First-principles data

We ran DFT-r2SCAN on wurtzite BeTe (temp. 300 K) and found that its lattice thermal conductivity is 60 W/(m·K), its isotopically pure lattice thermal conductivity is 120 W/(m·K), its phonon thermal conductivity for a grain size of 100 nm is 23 W/(m·K), its lattice component of thermal diffusivity is 40 mm²/s, its isochoric heat capacity Cv is 1.52 MJ/(m³ K) and its heat-capacity-weighted anharmonic linewidth-to-frequency ratio in percent is 0.25. When Sr₆HfO₈ in Fm3̄m (temp. 600 K) is calculated with DFT-r2SCAN, the lattice thermal conductivity is 2.5 W/(m·K), the isotopically pure lattice thermal conductivity is 2.5 W/(m·K), the phonon thermal conductivity for a grain size of 100 nm is 1.9 W/(m·K), the lattice component of thermal diffusivity is 1.1 mm²/s, the isochoric heat capacity Cv is 2.30 MJ/(m³ K) and the heat-capacity-weighted anharmonic linewidth-to-frequency ratio in percent is 6.3. When Cu₂Cr₃HfSe₈ in R3̄m (temp. 300 K) is calculated with DFT-r2SCAN (remark: metallic, and in good metals electrons carry most of the heat; the lattice part leaves out scattering by electrons, so may be too high), the lattice thermal conductivity is 5.1 W/(m·K), the isotopically pure lattice thermal conductivity is 5.1 W/(m·K), the phonon thermal conductivity for a grain size of 100 nm is 2.5 W/(m·K), the lattice component of thermal diffusivity is 2.7 mm²/s, the isochoric heat capacity Cv is 1.88 MJ/(m³ K) and the heat-capacity-weighted anharmonic linewidth-to-frequency ratio in percent is 1.2. We ran DFT-r2SCAN on Gd2HfO5 in Pnma (at 600 K) and found that its lattice thermal conductivity κL in the a direction is 2.4 W/(m·K), its lattice contribution to the b-axis thermal conductivity is 4.6 W/(m·K) and its LTC along the c-axis is 2.6 W/(m·K). When La₂CuAlS₅ in Cmc2₁ (temp. 600 K) is calculated with DFT-r2SCAN, the lattice thermal conductivity is 0.99 W/(m·K), the isotopically pure lattice thermal conductivity is 0.99 W/(m·K), the phonon thermal conductivity for a grain size of 100 nm is 0.88 W/(m·K), the lattice component of thermal diffusivity is 0.52 mm²/s, the isochoric heat capacity Cv is 1.91 MJ/(m³ K) and the heat-capacity-weighted anharmonic linewidth-to-frequency ratio in percent is 6.1. When Ga₂S₃ in Cm (temp. 600 K) is calculated with r2SCAN+rVV10, the lattice thermal conductivity κL in the a direction is 1.8 W/(m·K), the lattice contribution to the b-axis thermal conductivity is 7.2 W/(m·K) and the LTC along the c-axis is 2.3 W/(m·K). When Ag₂CdSiSeS₃ in Cm (temp. 300 K) is calculated with DFT-r2SCAN, the lattice thermal conductivity κL in the a direction is 0.59 W/(m·K), the lattice contribution to the b-axis thermal conductivity is 0.56 W/(m·K) and the LTC along the c-axis is 0.51 W/(m·K). When 1T-ZrSe₂ in P3̄m1 (temp. 600 K) is calculated with r2SCAN+rVV10, the lattice thermal conductivity κL in the a direction is 5.2 W/(m·K), the lattice contribution to the b-axis thermal conductivity is 5.2 W/(m·K) and the LTC along the c-axis is 1.1 W/(m·K). When Na₂MnSiO₄ in Pc (temp. 600 K) is calculated with r2SCAN+U, the lattice thermal conductivity is 2.4 W/(m·K), the isotopically pure lattice thermal conductivity is 2.4 W/(m·K), the phonon thermal conductivity for a grain size of 100 nm is 2.0 W/(m·K), the lattice component of thermal diffusivity is 0.85 mm²/s, the isochoric heat capacity Cv is 2.89 MJ/(m³ K) and the heat-capacity-weighted anharmonic linewidth-to-frequency ratio in percent is 6.2. When SrAl₂Ge₂O₈ in P3̄ (temp. 300 K) is calculated with DFT-r2SCAN, the lattice thermal conductivity is 4.7 W/(m·K), the isotopically pure lattice thermal conductivity is 4.8 W/(m·K), the phonon thermal conductivity for a grain size of 100 nm is 3.5 W/(m·K), the lattice component of thermal diffusivity is 2.4 mm²/s, the isochoric heat capacity Cv is 1.99 MJ/(m³ K) and the heat-capacity-weighted anharmonic linewidth-to-frequency ratio in percent is 1.8. When Rh2Al5 in P63/mmc (at 600 K) is calculated with DFT-r2SCAN (remark: metallic, and in good metals electrons carry most of the heat; by r2SCAN, their part is 32 W/(m K) at 300 K; the lattice part leaves out scattering by electrons, so may be too high), the lattice thermal conductivity is 2.6 W/(m·K), the isotopically pure lattice thermal conductivity is 2.6 W/(m·K), the phonon thermal conductivity for a grain size of 100 nm is 2.1 W/(m·K), the lattice component of thermal diffusivity is 1.0 mm²/s, the isochoric heat capacity Cv is 2.65 MJ/(m³ K) and the heat-capacity-weighted anharmonic linewidth-to-frequency ratio in percent is 3.1. We ran DFT-r2SCAN on AgGa3As2Se2 in P-4m2 (at 600 K) and found that its lattice thermal conductivity is 1.1 W/(m·K), its isotopically pure lattice thermal conductivity is 1.1 W/(m·K), its phonon thermal conductivity for a grain size of 100 nm is 0.96 W/(m·K), its lattice component of thermal diffusivity is 0.63 mm²/s, its isochoric heat capacity Cv is 1.71 MJ/(m³ K) and its heat-capacity-weighted anharmonic linewidth-to-frequency ratio in percent is 7.2. When scottyite (BaCu₂Si₂O₇) (temp. 300 K) is calculated with DFT-r2SCAN, the lattice thermal conductivity κL in the a direction is 2.6 W/(m·K), the lattice contribution to the b-axis thermal conductivity is 3.6 W/(m·K) and the LTC along the c-axis is 4.2 W/(m·K). When SrZrO3 in Pnma (at 600 K) is calculated with DFT-r2SCAN, the lattice thermal conductivity is 2.2 W/(m·K), the isotopically pure lattice thermal conductivity is 2.2 W/(m·K), the phonon thermal conductivity for a grain size of 100 nm is 2.0 W/(m·K), the lattice component of thermal diffusivity is 0.79 mm²/s, the isochoric heat capacity Cv is 2.82 MJ/(m³ K) and the heat-capacity-weighted anharmonic linewidth-to-frequency ratio in percent is 7.2. We ran r2SCAN+rVV10 on BaSeS₃ in Pnma (temp. 300 K) and found that its lattice thermal conductivity is 1.2 W/(m·K), its isotopically pure lattice thermal conductivity is 1.2 W/(m·K), its phonon thermal conductivity for a grain size of 100 nm is 0.96 W/(m·K), its lattice component of thermal diffusivity is 0.83 mm²/s, its isochoric heat capacity Cv is 1.46 MJ/(m³ K) and its heat-capacity-weighted anharmonic linewidth-to-frequency ratio in percent is 3.5. When tetragonal BiOCl in P4/nmm (temp. 300 K) is calculated with r2SCAN+rVV10, the lattice thermal conductivity is 4.0 W/(m·K), the isotopically pure lattice thermal conductivity is 4.0 W/(m·K), the phonon thermal conductivity for a grain size of 100 nm is 3.2 W/(m·K), the lattice component of thermal diffusivity is 2.0 mm²/s, the isochoric heat capacity Cv is 1.99 MJ/(m³ K) and the heat-capacity-weighted anharmonic linewidth-to-frequency ratio in percent is 3.0. Measurements on it find a thermal conductivity of 1.2 W/(m K) (polycrystal, in the basal plane, 295 K). We ran DFT-r2SCAN on La₄O₄SeS₂ in Amm2 (temp. 600 K) and found that its lattice thermal conductivity is 3.1 W/(m·K), its isotopically pure lattice thermal conductivity is 3.1 W/(m·K), its phonon thermal conductivity for a grain size of 100 nm is 2.4 W/(m·K), its lattice component of thermal diffusivity is 1.6 mm²/s, its isochoric heat capacity Cv is 1.95 MJ/(m³ K) and its heat-capacity-weighted anharmonic linewidth-to-frequency ratio in percent is 3.9. When Ca₃N₂ in C2/m (temp. 300 K) is calculated with DFT-r2SCAN, the lattice thermal conductivity κL in the a direction is 3.0 W/(m·K), the lattice contribution to the b-axis thermal conductivity is 3.5 W/(m·K) and the LTC along the c-axis is 2.4 W/(m·K). When BaY2F8 in P4/mmm (at 300 K) is calculated with DFT-r2SCAN, the lattice thermal conductivity is 4.5 W/(m·K), the isotopically pure lattice thermal conductivity is 4.5 W/(m·K), the phonon thermal conductivity for a grain size of 100 nm is 3.3 W/(m·K), the lattice component of thermal diffusivity is 2.1 mm²/s, the isochoric heat capacity Cv is 2.18 MJ/(m³ K) and the heat-capacity-weighted anharmonic linewidth-to-frequency ratio in percent is 4.2. In the lab, BaY2F8 (monoclinic, C2/m) shows a thermal conductivity of 3.5 W/(m K) (300 K). We ran r2SCAN+U on MnSc2VO6 in P1 (at 300 K) and found that its lattice thermal conductivity κL in the a direction is 8.0 W/(m·K), its lattice contribution to the b-axis thermal conductivity is 7.5 W/(m·K) and its LTC along the c-axis is 7.4 W/(m·K). We ran DFT-r2SCAN on Ba₆CeO₈ in Fm3̄m (temp. 300 K) and found that its lattice thermal conductivity is 1.7 W/(m·K), its isotopically pure lattice thermal conductivity is 1.7 W/(m·K), its phonon thermal conductivity for a grain size of 100 nm is 1.4 W/(m·K), its lattice component of thermal diffusivity is 0.99 mm²/s, its isochoric heat capacity Cv is 1.75 MJ/(m³ K) and its heat-capacity-weighted anharmonic linewidth-to-frequency ratio in percent is 6.8. We ran DFT-r2SCAN on CeHo₃S₆ in P2₁/m (temp. 600 K) and found that its lattice thermal conductivity κL in the a direction is 1.3 W/(m·K), its lattice contribution to the b-axis thermal conductivity is 2.1 W/(m·K) and its LTC along the c-axis is 1.7 W/(m·K). We ran DFT-r2SCAN on CuSb₃(PO₄)₆ in R3 (temp. 300 K) and found that its lattice thermal conductivity is 1.8 W/(m·K), its isotopically pure lattice thermal conductivity is 1.8 W/(m·K), its phonon thermal conductivity for a grain size of 100 nm is 1.6 W/(m·K), its lattice component of thermal diffusivity is 0.88 mm²/s, its isochoric heat capacity Cv is 2.07 MJ/(m³ K) and its heat-capacity-weighted anharmonic linewidth-to-frequency ratio in percent is 2.3. We ran DFT-r2SCAN on Y₂Ge₂O₇ in P4₃2₁2 (temp. 300 K) and found that its lattice thermal conductivity κL in the a direction is 4.4 W/(m·K), its lattice contribution to the b-axis thermal conductivity is 4.4 W/(m·K) and its LTC along the c-axis is 4.8 W/(m·K). When Ga₂Se₂S in Cc (temp. 300 K) is calculated with DFT-r2SCAN, the lattice thermal conductivity is 6.2 W/(m·K), the isotopically pure lattice thermal conductivity is 6.3 W/(m·K), the phonon thermal conductivity for a grain size of 100 nm is 3.3 W/(m·K), the lattice component of thermal diffusivity is 4.0 mm²/s, the isochoric heat capacity Cv is 1.57 MJ/(m³ K) and the heat-capacity-weighted anharmonic linewidth-to-frequency ratio in percent is 0.91. We ran DFT-r2SCAN on AgScV2O7 in C2 (at 300 K) and found that its lattice thermal conductivity is 1.4 W/(m·K), its isotopically pure lattice thermal conductivity is 1.4 W/(m·K), its phonon thermal conductivity for a grain size of 100 nm is 1.3 W/(m·K), its lattice component of thermal diffusivity is 0.63 mm²/s, its isochoric heat capacity Cv is 2.28 MJ/(m³ K) and its heat-capacity-weighted anharmonic linewidth-to-frequency ratio in percent is 6.1. When ordered W₀.₅Mo₀.₅Se₂ in P6̄m2 (temp. 300 K) is calculated with r2SCAN+rVV10, the lattice thermal conductivity is 35 W/(m·K), the isotopically pure lattice thermal conductivity is 38 W/(m·K), the phonon thermal conductivity for a grain size of 100 nm is 15 W/(m·K), the lattice component of thermal diffusivity is 19 mm²/s, the isochoric heat capacity Cv is 1.85 MJ/(m³ K) and the heat-capacity-weighted anharmonic linewidth-to-frequency ratio in percent is 0.26. We ran DFT-r2SCAN on Sr₂YbSbO₆ in P2₁/c (temp. 300 K) and found that its lattice thermal conductivity is 3.6 W/(m·K), its isotopically pure lattice thermal conductivity is 3.6 W/(m·K), its phonon thermal conductivity for a grain size of 100 nm is 2.6 W/(m·K), its lattice component of thermal diffusivity is 1.5 mm²/s, its isochoric heat capacity Cv is 2.44 MJ/(m³ K) and its heat-capacity-weighted anharmonic linewidth-to-frequency ratio in percent is 2.5. We ran DFT-r2SCAN on Nowotny–Juza LiZnAs (temp. 300 K) and found that its lattice thermal conductivity is 6.7 W/(m·K), its isotopically pure lattice thermal conductivity is 6.9 W/(m·K), its phonon thermal conductivity for a grain size of 100 nm is 4.5 W/(m·K), its lattice component of thermal diffusivity is 3.0 mm²/s, its isochoric heat capacity Cv is 2.19 MJ/(m³ K) and its heat-capacity-weighted anharmonic linewidth-to-frequency ratio in percent is 1.5. When Mn2TiS4 in Cm (at 300 K) is calculated with DFT-r2SCAN, the lattice thermal conductivity κL in the a direction is 1.4 W/(m·K), the lattice contribution to the b-axis thermal conductivity is 2.7 W/(m·K) and the LTC along the c-axis is 1.4 W/(m·K). When Ta5Ge3 in I4/mcm (at 600 K) is calculated with DFT-r2SCAN (remark: metallic, and in good metals electrons carry most of the heat; by r2SCAN, their part is 22 W/(m K) at 300 K; the lattice part leaves out scattering by electrons, so may be too high), the lattice thermal conductivity is 4.5 W/(m·K), the isotopically pure lattice thermal conductivity is 4.5 W/(m·K), the phonon thermal conductivity for a grain size of 100 nm is 3.1 W/(m·K), the lattice component of thermal diffusivity is 1.8 mm²/s, the isochoric heat capacity Cv is 2.47 MJ/(m³ K) and the heat-capacity-weighted anharmonic linewidth-to-frequency ratio in percent is 1.0. We ran r2SCAN+rVV10 on InOCl in Pmmn (temp. 600 K) and found that its lattice thermal conductivity is 3.3 W/(m·K), its isotopically pure lattice thermal conductivity is 3.4 W/(m·K), its phonon thermal conductivity for a grain size of 100 nm is 2.4 W/(m·K), its lattice component of thermal diffusivity is 1.6 mm²/s, its isochoric heat capacity Cv is 2.05 MJ/(m³ K) and its heat-capacity-weighted anharmonic linewidth-to-frequency ratio in percent is 5.6.